First-principles data

Calculations on Nb2SrKO6F [Immm] with HSE06 yield a computed band gap of 3.40 eV.
With r2SCAN+rVV10, we obtain for bismuthinite (bismuth sulfide) a mean electron mass of 0.51 m_e. Experimentally, Bi2S3 (Pnma) has an electron mass of 0.76 m_e (polycrystal, 3.4e+19 carriers per cm³, 295 K).